We ran HSE06 on Sn$_3$AmI$_8$ (space group #156) and found that its calculated minimum vertical gap between the valence and conduction bands is 1.36 eV. When Au$_3$Mg$_2$ (space group #43) is calculated with r2SCAN, the ΔH$_f$ is -0.50 eV/atom. We ran HSE06 on p-type carriers in Dy$_2$O$_3$ (space group #164) and found that its Seebeck coefficient S at T = 900 K and doping concentration 1e+18 cm⁻³ is 792 μV/K, its Seebeck coefficient S at T = 900 K and doping concentration 1e+19 cm⁻³ is 594 μV/K, its Seebeck coefficient S at T = 900 K and doping concentration 1e+20 cm⁻³ is 400 μV/K and its Seebeck coefficient S at T = 900 K and doping concentration 1e+21 cm⁻³ is 232 μV/K. When Pt$_2$YbSi$_2$ (space group #139) is calculated with r2SCAN, the perceptual lightness L* is 79, the colour parameter a* is 3, the CIELAB yellow-blue coordinate b* is 15 and the C*$_{ab}$ is 15. We ran r2SCAN on AlAuMgCa (space group #36) and found that its perceptual lightness L* is 78, its colour parameter a* is 0.00, its CIELAB yellow-blue coordinate b* is -5 and its C*$_{ab}$ is 5. When the ordered inverse spinel SnZn$_2$O$_4$(110) surface (space group #91) is calculated with r2SCAN+rVV10, the surface formation energy is 1.42 J m-2. When Cu$_6$ZrHf (space group #148) is calculated with r2SCAN, the unscreened free-electron (Drude) plasma energy is 3.84 eV, the minimum unscreened ħω_p over polarizations is 3.59 eV, the lowest-energy plasmon is 14.02 eV, the percentage of solar radiation absorbed by an opaque slab is 46 %, the T$_{vis}$ of a 10 nm film is 21 % and the width of the hyperbolic region is 0.00 eV. We ran r2SCAN+U on Ba2V5O9 (space group P4/mmm) and found that its elastic constant C$_{11}$ is 345 GPa, its elastic constant C$_{12}$ is 84.9 GPa, its elastic constant C$_{13}$ is 81.3 GPa, its elastic constant C$_{33}$ is 292 GPa, its elastic constant C$_{44}$ is 97.0 GPa and its elastic constant C$_{66}$ is 113 GPa. We ran HSE06 on KGdP4O12 (space group P21) and found that its calculated minimum vertical gap between the valence and conduction bands is 7.42 eV. When Ti3WC4 (space group I4/mmm) is calculated with r2SCAN, the N_3d(E$_F$) of Ti in states/(eV·Ti atom) is 0.33, the N_5d(E$_F$) of W in states/(eV·W atom) is 0.52 and the N_2p(E$_F$) of C in states/(eV·C atom) is 0.14. We ran r2SCAN-L on NbHf$_2$C$_2$ (space group #166) and found that its electronic DOS in a window of about ±0.2 eV centered on the Fermi energy is 0.705 states/eV per atom. When H in an interstitial position in Rb$_2$Bi$_2$Se$_3$O$_9$F$_2$ (space group #8) (in the growth regime where the defect forms most readily) is calculated with r2SCAN with HSE06 band edges, the formation energy at the VBM for charge state +1 is -1.23 eV, the formation energy at the VBM for charge state 0 is 2.46 eV and the formation energy at the VBM for charge state -1 is 4.71 eV. When Bi$_2$Pd$_9$Sb (space group #123) is calculated with r2SCAN (remark: metallic, and in good metals electrons carry most of the heat), the bulk-to-shear modulus ratio is 5.33, the longitudinal elastic wave velocity (v$_l$) is 3.84 km/s, the transverse elastic wave velocity v$_t$ is 1.49 km/s, the average sound velocity is 1.69 km/s, the T$_{Debye}$ is 195 K and the glass limit of κ$_{lat}$ is 0.57 W/m·K. When Pt$_2$Pd$_4$Nb (space group #1) is calculated with r2SCAN, the mean atomic volume is 15.4 A^3/atom. We ran HSE06 on Cs$_6$OCl$_4$ (space group #167) and found that its calculated energy band gap is 3.36 eV. When gadolinium-155 Mössbauer spectra of AgYbGdS$_3$ (space group #12) is calculated with r2SCAN, the gadolinium isomer shift δ$_{IS}$ (rel. to source in SmPd$_3$ matrix) is 0.54 mm/s, the e²qQ for Gd is -1.18 mm/s, the principal component of the electric field gradient at the gadolinium site is -2.67 ×10²¹ V/m² and the electric field gradient asymmetry η at the gadolinium nucleus is 0.56. When Sc$_4$Ba$_3$O$_9$ (space group #148) is calculated with r2SCAN, the modulus of rigidity is 67.2 GPa, the modulus of elasticity is 172 GPa, the transverse contraction ratio is 0.28, the theoretical density is 5.30 g cm⁻³, the hydrostatic bulk modulus is 132 GPa and the elastic anisotropy (universal index) is 0.76. Experimentally, Si (Si-III (gamma), cubic, Ia-3) has a density of 2.559 g/cm³ (metastable, after pressure release). When Si (space group Ia-3) (+3% uniaxial strain along [001]) is calculated with r2SCAN, the theoretical density is 2.492 g cm⁻³, the average nearest-neighbor distance ⟨d$_{NN}$⟩ is 2.322 Å, the minimum first-shell coordination distance d$_{min}$ of Si is 2.322 Å, the longest center-to-vertex distance in the Si coordination polyhedron is 2.431 Å and the strain averaged over the two transverse directions is -0.453 %. Measurements on BaHgS2 (Pmc21) find a volume of 27.86 Å³/atom (296 K, diffraction). When BaHgS2 (space group Pmc21) is calculated with r2SCANh, the mean atomic volume is 28.4 A^3/atom. When PtSb (space group P21/m) is calculated with r2SCAN, the density of states at the Fermi energy is 0.43 per eV per atom. We ran r2SCAN on Al$_5$Ir$_2$La (space group #71) and found that its ΔH$_f$ is -0.86 eV/atom. We ran r2SCAN on a dilute Cu solute in V5Si3 (space group I4/mcm) and found that its enthalpy of solution of Cu is 0.49 eV, its enthalpy of solution of Cu at saturation is 0.49 eV, its misfit volume of Cu is 0.5 Å³ and its ΔH$_{sol}$(saturation) − ΔH$_{sol}$(elemental reference) is 0.00 eV. We ran HSE06 on Ti2Pt2InBi (space group I-42d) and found that its calculated min. direct gap is 1.169 eV. When Zr$_3$GeO$_8$ (space group #121) is calculated with HSE06, the calculated minimum vertical gap between the valence and conduction bands is 5.97 eV, the theoretical density is 6.03 g cm⁻³ and the formation energy ΔE$_{cp}$ relative to the most competing phases is 6 meV atom⁻¹.